Calculated properties

r²SCAN+U and HSE06 predicts that NaDyNiWO₆ (P2₁, no. 4) has an elastic tensor component C11 of 243 GPa, an elastic tensor component C12 of 115 GPa, an elastic tensor component C13 of 99.1 GPa, an elastic tensor component C22 of 249 GPa, an elastic tensor component C23 of 104 GPa and an elastic tensor component C33 of 243 GPa.
r2SCAN meta-GGA gives MgHf₃Zr₄N₈ (R3̄m, no. 166) a minimum hafnium–nitrogen bond distance d_min of 2.24 angstrom, a minimum magnesium–nitrogen bond distance d_min of 2.24 angstrom and a minimum zirconium–nitrogen bond distance d_min of 2.30 angstrom.
r2SCAN meta-GGA gives La₃Y₁₃O₂₄ (P1, no. 1) an average Bader charge of La of 2.09 e, an average Bader charge of Y of 2.21 e and an average Bader charge of O of -1.46 e.
r2SCAN meta-GGA predicts that SnTa₂O₆ (C2/m, no. 12) has an energy spacing of the two uppermost valence bands of 2.22 eV.
r2SCAN meta-GGA predicts that Na2CuF4 (P21/c) has a shear modulus μ of 26.6 GPa, a Young's modulus (Y) of 68.5 GPa, a Poisson's ratio of 0.29, a ρ of 3.67 g/cc, a bulk modulus B of 52.6 GPa and an elastic anisotropy index Aᵁ of 0.51. As measured, it has a bulk modulus of 46.1 GPa (neutron powder diffraction to 5 GPa).
r2SCAN meta-GGA gives CsKH₄ (P1, no. 1) an average QTAIM atomic volume of Cs of 41.3 Å^3, an average QTAIM atomic volume of K of 24.1 Å^3 and an average QTAIM atomic volume of H of 15.3 Å^3.
r2SCAN meta-GGA gives U₄Ru₇Ge₆ (Im3̄m, no. 229) a cell volume per atom of 17.1 Å^3/atom.
r²SCAN+rVV10 predicts that NiCo₂Se₆ (C2/m, no. 12) has an Im ε_inter at ħω = 0.5 eV of 22, an Im ε_inter at ħω = 0.75 eV of 20, an Im ε_inter at ħω = 1 eV of 20, an Im ε_inter at ħω = 1.25 eV of 29, an Im ε_inter at ħω = 1.5 eV of 22 and an Im ε_inter at ħω = 2 eV of 17.
r2SCAN meta-GGA gives Sr₂YSnN₃ (C2/m, no. 12) a formation energy of -1.01 eV atom⁻¹.
r2SCAN meta-GGA gives Ag₈BSe₆ (Pmn2₁, no. 31) a cell volume per atom of 20.9 Å^3/atom.
r²SCAN+U predicts that HoCr₂O₅ (P2₁/c, no. 14) (remark: 4f moments left out) has an E(lowest non-FM order) − E(FM) of -1 meV per magnetic atom.
r²SCAN+rVV10 predicts that orthorhombic SrZrO₃(010) covered by Rh(100) (remark: this method failed a lab check: work of separation) has a work of interfacial separation of 1.80 J/m^2.
B3PW91 predicts that Hg₃Zn₂Te₅ (I4̄m2, no. 119) ([001] axis strained uniaxially by +1.2%) has a computed E_g (direct) of 0.872 eV.
r²SCAN+rVV10 gives La₃Bi₂Te (Immm, no. 71) an elastic tensor component C11 of 95.2 GPa, an elastic tensor component C12 of 13.7 GPa, an elastic tensor component C13 of 58.4 GPa, an elastic tensor component C22 of 141 GPa, an elastic tensor component C23 of 13.5 GPa and an elastic tensor component C33 of 93.9 GPa.
r2SCAN meta-GGA predicts that the (100) facet of lutetium nickelate (LuNiO₃) (Imma, no. 74) (terminated by a half layer of O, with LuNiO beneath) has a site-projected magnetic moment of the outermost Ni atoms of 0.93 μ_B.
r²SCAN+rVV10 predicts that P63/mmc Pt2Si3(0001) on P63/mmc Zn(0001) has a work of interfacial separation of 1.88 J/m^2, a d_min (film–substrate) of 2.54 angstrom and a contact potential difference of 0.112 eV.
r²SCAN+D3(BJ) gives MgAl₂Se₄ (R3̄m, no. 166) a ρ of 3.937 g/cc, a ⟨d_NN⟩ of 2.386 angstrom, a lattice parameter a of 3.864 angstrom, a length of lattice vector c of 38.57 angstrom and a minimum Al–neighbor distance d_min of 2.281 angstrom.
r²SCAN+rVV10 gives NaCeSe₂ (R3̄m, no. 166) a net magnetic moment μ of 0.25 μB/atom.
r²SCAN+U+rVV10 gives In₂VBr₄ (Pbam, no. 55) a minimum vanadium–bromine bond distance d_min of 2.63 angstrom and a minimum indium–bromine bond distance d_min of 3.15 angstrom.
PBE0 predicts that Li₃NbS₂Se₂ (Cc, no. 9) (67% unlike-species pairs, Cc ordering) (remark: doubtful: it includes the strain energy of another functional's geometry) has a total energy with respect to the Cmm2-ordered phase of 0.967 meV/atom.
r²SCAN with spin–orbit coupling gives TaCo₂Ni (I4̄m2, no. 119) a μ₀M_spin of 0.50 T.
r2SCAN meta-GGA gives the (100) facet of lammerite (copper(II) arsenate) (P2₁/c, no. 14) (Cu-terminated, with a half layer of O and O beneath, from the bulk band edges) a surface ionisation energy of 6.40 eV.
PET-OMAD-S (machine-learned potential) predicts that HfPdAgCd (F4̄3m, no. 216) has a B_0 of 132 GPa.
r²SCAN shifted to the HSE06 gap with spin–orbit coupling gives Bi₂TeO₆ (P2₁/c, no. 14) a refractive index extrapolated to infinite wavelength of 2.06, a high-frequency dielectric constant ε_∞ of 4.26, a refractive index at a wavelength of 589 nm of 2.13, a birefringence Δn at long wavelengths of 0.075, a birefringence value (Δn) at λ = 589 nm of 0.086 and an Abbe no. of 24.